First-principles data

Task: estimate the DFT (r2SCAN) result for a random alloy of VNbO5 in C2/c.
Answer: atomic volume 11 Å3/atom

Task: estimate the r2SCAN+rVV10 result for Ti15S28 in #149.
Answer: ΔE_f -1.5 eV atom⁻¹

Task: estimate the DFT (r2SCAN) result for TiFe4Si3 in #123.
Answer: splitting of the top two valence bands 0.00 eV

Q: What does hybrid DFT (HSE06) give for HS2IO8 in #14?
A: The calculated E_g^dir is 4.60 eV, the calculated band gap in the presence of spin-orbit coupling is 4.29 eV and the calculated lowest direct bandgap including spin-orbit interaction is 4.55 eV.

Q: What does DFT (r2SCAN) give for Ca2AgAu in Pmc21?
A: The electric field gradient V_zz at Ag is 5.35 ×10²¹ V/m² and the Ag quadrupolar asymmetry parameter η_Q is 0.91.

Task: estimate the DFT (r2SCAN) result for Mg2Zr3Ag2 in Cmmm.
Answer: Mg–Ag nearest-neighbor distance 2.84 Å, Zr–Ag nearest-neighbor distance 3.00 Å and nearest-neighbour spacing d(Zr–Zr) 3.15 Å

Task: estimate the r2SCAN+rVV10 result for C12H9F6N4P in #4.
Answer: CBM effective mass 4.70 m₀

Q: What does r2SCAN+U give for CuCoCrO4 in #91?
A: The magnetic moment at the Cu site is -0.60 μ_B, the magnetic moment at the Co site is 0.04 μ_B and the magnetic moment at the Cr site is 2.37 μ_B.

Q: What does r2SCAN+U give for V3W2O12 in Pbcn?
A: The vanadium 3d density of states at the Fermi energy per eV per vanadium atom is 0.37, the tungsten 5d density of states at the Fermi energy per eV per tungsten atom is 0.36 and the oxygen 2p density of states at the Fermi energy per eV per oxygen atom is 0.050.

Q: What does DFT (PBEsol) give for SrSi4O9 in #188?
A: The atomic volume is 12 Å3/atom.

Q: What does DFT (r2SCAN) give for Zr2Be2Cd in Cmmm?
A: The DOS at E_F is 0.49 per eV per atom.

Task: estimate the hybrid DFT (HSE06) result for ScW(101) surface in #129 (11.8-Å-thick slab) (remark: doubtful: it includes the strain energy of another functional's geometry).
Answer: specific surface energy 2.2 J/m^2

Q: What does r2SCAN with spin–orbit coupling give for MgP8N14 in #63?
A: The bandgap (r2SCAN, SOC included) is 4.42 eV.

Q: What does DFT (r2SCAN) give for GdNi4B in P6/mmm?
A: The average Bader charge of Gd is 1.53 e, the average Bader charge of Ni is -0.30 e and the average Bader charge of B is -0.33 e.

Task: estimate the r2SCAN+rVV10 result for CdZnTeSe in P3m1.
Answer: splitting of the top two valence bands 0.00 eV

Q: What does r2SCAN+rVV10 give for P63/mmc Ti2InN(0001) on Pnma SrCO3(001)?
A: The closest atomic contact across the interface is 2.18 Å and the potential step due to the interface dipole is 4.34 eV.

Task: estimate the HISS result for AuIrO2 in #194 (lattice fixed to that of AuAlO2).
Answer: softest optical mode frequency at q = 0 (negative if unstable) 18.95 cm^-1

Task: estimate the DFT (r2SCAN) result for Pb3AlF9·H2O in #2.
Answer: r.m.s. amplitude of vibration of lead parallel to the a axis at 298 K 0.116 Å, u_rms(Pb) along b at 298 K 0.116 Å, u_rms,∥c(Pb, 298 K) 0.116 Å, r.m.s. amplitude of vibration of aluminum parallel to the a axis at 298 K 0.090 Å, u_rms(Al) along b at 298 K 0.098 Å and u_rms,∥c(Al, 298 K) 0.102 Å

Q: What does DFT (r2SCAN) give for SrHgCd in P-6m2?
A: The Fermi-level DOS including spin-orbit effects is 0.61 per eV per atom.

Q: What does DFT (r2SCAN) give for La4O5(O2) in Iba2?
A: The total magnetic moment per atom is 0.0 μ_B/atom.

Experiment gives SiC (3C (zinc blende), F-43m) at ambient pressure a highest zone-centre phonon of 797.5 cm⁻¹ (292 K, FTIR reflectance).
Task: estimate the DFT (r2SCAN) result for 10H-SiC in P3m1 (at 12 GPa) (remark: without LO-TO splitting).
Answer: highest Γ-point phonon frequency 1016 cm^-1

Task: estimate the DFT (r2SCAN) result for K2EuWO4(PO4) in #73.
Answer: saturation magnetisation μ_0M_s 0.33 T

Q: What does r2SCAN+rVV10 give for germanium dioxide (10-11) [P3121] covered by beryllium fluoride (10-10) [P3121]?
A: The closest atomic contact across the interface is 1.48 Å.

Q: What does DFT (r2SCAN) give for ordered Ba0.75Sr0.25 in #10?
A: The occupation n_5p per Ba atom is 6.0 and the occupied Ba 5p band centre relative to E_F is -14.68 eV.

Task: estimate the hybrid DFT (HSE06) result for a N_S center in ordered ZnSe0.75S0.25 in #215.
Answer: (0/−) defect level above the top of the valence band 0.12 eV and (0/−) defect level below the bottom of the conduction band 2.46 eV

Q: What does DFT (r2SCAN) give for LaCoAl in #12?
A: The wavelength of the reflectance dip is 500 nm and the reflectance at the dip is 48 %.

When Mn2Al3Si3O11(OH)3 (P21/m) is measured, the volume is 9.33 Å³/atom (diffraction).
Q: What does B3LYP give for sursassite (Mn2Al3Si3O11(OH)3)?
A: The atomic volume is 9 Å3/atom.

Q: What does r2SCAN with the coupling to phonons give for LaCuSbO in #129?
A: The linear specific heat coefficient at the r2SCAN level is 4.76 mJ/(mol K²).

Q: What does HSE06 with spin–orbit coupling give for holes in the valence band of carlfriesite (CaTe3O8)?
A: The peak relaxation-time-normalized power factor at 300 K is 27 ×10¹⁰ W/(m K² s), the peak relaxation-time-normalized power factor at 600 K is 40 ×10¹⁰ W/(m K² s) and the peak relaxation-time-normalized power factor at 900 K is 47 ×10¹⁰ W/(m K² s).

Q: What does r2SCAN+rVV10 give for RbYbS2 in #166?
A: The B/G ratio is 1.68, the speed of sound (longitudinal) is 4.06 km s⁻¹, the shear-wave speed c_s is 2.34 km s⁻¹, the mean sound velocity v_m is 2.60 km s⁻¹, the Debye temperature θ_D is 260 K and the minimum lattice thermal conductivity κ_min is 0.55 W/(m K).

Task: estimate the r2SCAN with the gap of HSE06, with independent particles result for Y3TaO7 in #20.
Answer: maximum principal long-wavelength index of refraction 2.00 and oscillator energy in the single-oscillator model of refractive index dispersion 9.9 eV

Q: What does DFT (r2SCAN) give for CrPd15Zn4 in #123?
A: The chromium 3d density of states at the Fermi energy per eV per chromium atom is 1.23, the palladium 4d density of states at the Fermi energy per eV per palladium atom is 1.08 and the zinc 3d density of states at the Fermi energy per eV per zinc atom is 0.015.